Compound, Space group, Case, Method, Remark, Result, experimental value
AuSn, "P-6m2, hexagonal", on the lattice of AuAl, HSE12s, -, calculated bandgap energy 0.0 eV, "unstrained AuSn (B8_1, P63/mmc): band gap 0 eV (a metal, no gap)"
Cd2Re2O7, Fd-3m, -, B3LYP, -, calculated bandgap energy 1.0 eV, "band gap 0 eV (pyrochlore, a metal, no gap)"
LiLa3SnS7, "P6_3, hexagonal", -, r²SCAN with spin–orbit coupling, -, ΔSO 0.14 eV; valence-band spin-splitting energy 0.00 meV; valence-band spin-splitting coefficient α 0.07 eV Å; conduction-band spin splitting 5 meV, -
GaZr4N3, "P6_3/mmc, hexagonal", -, r2SCAN, -, ε2 at 3 eV excluding the intraband (Drude) term 8.2; ε2 at 5 eV excluding the intraband (Drude) term 6.0, -
β-FeSi2, -, "Ag replacing Fe (AgFe) (site 2 of 2), 1 in 8", PBEsol+DMFT, -, largest long-lived d-shell local moment in the paramagnetic state 0.263 μB; largest instantaneous d-shell magnetic moment 1.574 μB, -
Magnéli phase V5O9, -, -, BLYP, -, "unit-cell parameter a 5.567 Å; b-axis length 7.115 Å; c lattice constant 8.492 Å; unit cell angle ∠(b, c) 69.43 degrees; beta 75.26 degrees; γ 70.74 degrees", "a = 5.467, b = 7.007 Å (X-ray diffraction, on the paper's own axes)"
CsMg2Cd2P3, "P4mm, tetragonal", -, M05-2X, -, calculated bandgap energy 3.8 eV, -
pyrochlore Cd2Ta2O7, -, -, HSE06, -, "calculated smallest direct band-gap energy Eg,dir 4.09 eV; calculated Eg^SOC 3.62 eV", band gap 3.35 eV
Sc6Pt4AlGa, "C2/m, monoclinic", -, optB88-vdW, doubtful: it includes the strain energy of another functional's geometry, formation energy -1.1 eV per atom, -
Cu3TeO3F3, R3, -, r2SCAN, -, DOS near EF (about ±0.2 eV) 0.474 states/eV per atom; spin polarization near the Fermi level -99.76 %; max. atomic spin moment ms 0.645 μB, -
Ni2Hf0.5Ta0.5Al, "Fm-3m, cubic", random solid solution, r2SCAN, -, formation energy -0.6 eV per atom, -
Mg2Si, "Fm-3m, cubic", -, PBE0, -, incompressibility 59 GPa, bulk modulus 55 GPa (Voigt average from measured stiffnesses)
Cu4FeGe2S7, "C2, monoclinic", -, r²SCAN and PBEsol+U, signs depend on the cell's orientation, piezoelectric constant e14 -0.04 C m⁻²; piezoelectric constant e16 0.04 C m⁻²; piezoelectric constant e21 0.02 C m⁻²; piezoelectric constant e22 0.03 C m⁻²; piezoelectric constant e23 0.06 C m⁻²; piezoelectric constant e25 0.01 C m⁻², -
ScP3O9, "Cc, monoclinic", "neutral missing P atom (VP), site 4a at 0.25 0.31 0.26, P-rich", r2SCAN, -, formation energy before geometry optimization 16.12 eV; change in total magnetic moment 1 μB, -
CuInSe2, "P3m1, trigonal", at 300 K, r²SCAN+rVV10, -, phonon thermal conductivity (κph) 4.2 W/m-K; isotopically pure lattice thermal conductivity 4.2 W/m-K; lattice thermal conductivity κL for 100 nm grains 2.5 W/m-K; phonon thermal diffusivity 2.6 mm²/s; volumetric heat capacity at constant volume 1.64 MJ/(m³ K); heat-capacity-weighted relative anharmonic linewidth (% of phonon frequency) 3.9, CuInSe2 (I-42d): thermal conductivity 0.086 W/(cm K) (273 K)
melt-quenched amorphous Ta0.63Al0.24La0.13O2.13, -, -, r²SCAN+rVV10, a learned potential made the glass, harmonic specific heat at 500 K 0.395 J/g·K; harmonic specific heat at 600 K 0.410 J/g·K, -
PbIn2S4, "Pnma, orthorhombic", -, r2SCAN, -, elastic stiffness C44 36.1 GPa; elastic stiffness C55 30.9 GPa; elastic stiffness C66 26.5 GPa, -
Rb2Ni(CO3)2, "R-3m, rhombohedral", -, r²SCAN+U, -, E_hull 50 meV/atom; crystal density 4.07 g/cm³, -
melt-quenched amorphous Ge0.31Te0.3Si0.22Se0.17, -, -, r²SCAN+rVV10, a learned potential made the glass; this method failed its lab check; its conductivities tend to be low, "thermal conductivity (Allen-Feldman, 600 K) 0.159 W/m-K", -
KNd(SO4)2·H2O, "P2_1/c, monoclinic", -, r2SCAN, 4f levels left out, E_hull 2 meV/atom; crystal density 3.37 g/cm³, -
MgCdSeS, Pmm2, -, r2SCAN, -, formation energy -1.1 eV per atom, -
Pb(OH)I, Pnma, "S on O's site, in equilibrium with the phases into which the crystal would decompose", r²SCAN with HSE06 band edges, further charges may be stable, ΔEf(q = +3) with the Fermi energy at the VBM 0.39 eV; ΔEf(q = +2) with the Fermi energy at the VBM 0.26 eV; ΔEf(q = +1) with the Fermi energy at the VBM 0.84 eV; ΔEf(q = 0) with the Fermi energy at the VBM 1.44 eV; ΔEf(q = -1) with the Fermi energy at the VBM 5.09 eV; ΔEf(q = -2) with the Fermi energy at the VBM 7.70 eV, -
Sr5Cr3F19, P1, -, r²SCAN+U, -, B/G ratio 2.41; longitudinal sound velocity 4.44 km/s; transverse elastic wave velocity vt 2.29 km/s; average sound speed v_avg 2.57 km/s; Debye temperature TD 320 K; lower limit of lattice thermal conductivity 0.88 W/m-K, -
MgV2Se4, "C2/m, monoclinic", -, PBEsol, -, mean atomic volume 19 Å³/atom, -
NaGaH3BP2O10, "C2/c, monoclinic", -, r2SCAN, -, pressure derivative of the band gap 87.5 meV/GPa; calculated band gap volume deformation potential -5.97 eV; calculated rate of change of the minimum vertical gap with the natural logarithm of volume -6.16 eV; modulus of hydrostatic compression 68.2 GPa, -
L12 NbZn3(1 0 0) slab, "Pm-3m, cubic", 2 Zn termination above NbZn, r2SCAN, -, WF 3.3 eV, -
C15H14O2, "P-1, triclinic", -, HSE06, -, calculated bandgap energy 3.9 eV, -
Ba4Nb4O11, "P4/mmm, tetragonal", -, r2SCAN, -, formation energy -2.9 eV per atom, -
ScNb5, "Cmmm, orthorhombic", -, r2SCAN, -, ε2 at 3 eV excluding the intraband (Drude) term 17; ε2 at 5 eV excluding the intraband (Drude) term 14, -
HfRu5Al4, "P4/mmm, tetragonal", -, r2SCAN, -, density of states at the Fermi level with spin-orbit coupling 0.68 per eV per atom; binding energy per atom relative to free atoms (SOC included) 5.81 eV per atom, -
Cu2Ga2SeS3, "C2, monoclinic", missing Se atom (VSe), r²SCAN with HSE06 band edges, -, number of unpaired spins in charge state +2 0.00; number of unpaired spins in charge state 0 0.00; number of unpaired spins in charge state -1 1; number of unpaired spins in charge state -2 0.00, -
Pb2TiO4, "P4_2/mbc, tetragonal", -, r²SCAN+rVV10, -, crystal density 7.83 g/cm³; E_hull (compound itself excluded from the hull) 31 meV/atom; atomization energy per atom 5.41 eV per atom, -